Crystal & Space group & Case & Theory & Remark & Result & expt. \\
\hline
N & P63/mmc & +4.5% uniaxial strain along [11-20], other dimensions held & r²SCAN+D3(BJ) & - & calculated Eg (direct) 7.518 eV & N2 (Pa-3): optical gap = 8.5 eV (film, 6 K, VUV absorption) \\
intermetallic Ca4MgAu & C2/c & - & r²SCAN & - & luminous transmittance of a 10 nm thick film 56 %; width of the energy range where the principal components of Re ε differ in sign 0.00 eV; ⟨ε2^inter⟩ (800–2500 nm) 34 & - \\
BeF2(10-11)/GaP(110) interface & - & - & r²SCAN+rVV10 & - & interfacial work of separation 0.361 J m⁻²; minimum atom–atom distance between film and substrate 2.04 Å; interfacial dipole shift 0.485 eV & - \\
Y2BiF11 & Ibam & - & r²SCAN & - & distance to the convex hull 73 meV atom⁻¹; cohesive energy per atom 4.76 eV/atom; crystallographic density Dx 4.56 g cm⁻³; formation energy E_f calculated with spin–orbit coupling (SOC) -3.283 eV/atom & - \\
half-Heusler ZrPdPb & F-43m & - & r²SCAN & - & cv at 298 K 0.178 J/g·K & - \\
MoP(10-10)/AlTaO4(010) interface & - & - & r²SCAN+rVV10 & this method failed a lab check: work of separation & interfacial work of separation 0.711 J m⁻² & - \\
Hf2CN4 & P-3m1 & - & PET-OMat-S+D3(BJ) (machine-learned potential) & - & B0 176 GPa & - \\
strontium palladium antimonide (SrPdSb) & P6_3/mmc & - & PET-OMAD-S (machine-learned potential) & - & lowest ω_opt(Γ) (< 0 if imaginary) 47.04 cm⁻¹ & - \\
magnesium gallium selenide (MgGa2Se4) & I-4 & - & HSE06 & - & CBM effective mass 0.20 m₀ & - \\
Cd4HgZnTe6 & P3m1 & +2% uniaxial strain along [0001] & HSE06 & - & average Poisson strain -0.534 % & - \\
CaY(BO3)(CO3) & P2/c & site: Ca & PBEsol ΔSCF, scaled to measurement & - & estimated lowest 4f→5d absorption energy of Ce³⁺ 3.49 eV & - \\
Cd2SnGeN4 & I-4 & - & PET-MAD-S 1.6 (machine-learned potential) & - & lowest ω_opt(Γ) (< 0 if imaginary) 111.5 cm⁻¹ & - \\
a-(HfO2)0.809(La2O3)0.093(SiO2)0.098 & - & - & r²SCAN+rVV10 & a learned potential made the glass; this method failed its lab check; its conductivities tend to be low & Allen-Feldman thermal conductivity at room temperature 0.776 W/m-K; Dth at room temperature 0.323 mm²/s & - \\
Ca3Fe2PbO9 & P-3m1 & on the lattice of Ba3Fe2PbO9 & HSE06 & - & total magnetic moment per atom 0.5 μ_B/atom & - \\
Li2ZnSnSe4 & Pc & - & PBE & - & cell volume per atom 26 Å^3/atom & volume = 24.45 Å³/atom (296 K, diffraction) \\
rubidium cobalt bromide (RbCoBr3) & P6_3/mmc & - & r²SCAN+U+rVV10 & - & distance to the convex hull 4 meV atom⁻¹; crystallographic density Dx 4.41 g cm⁻³ & - \\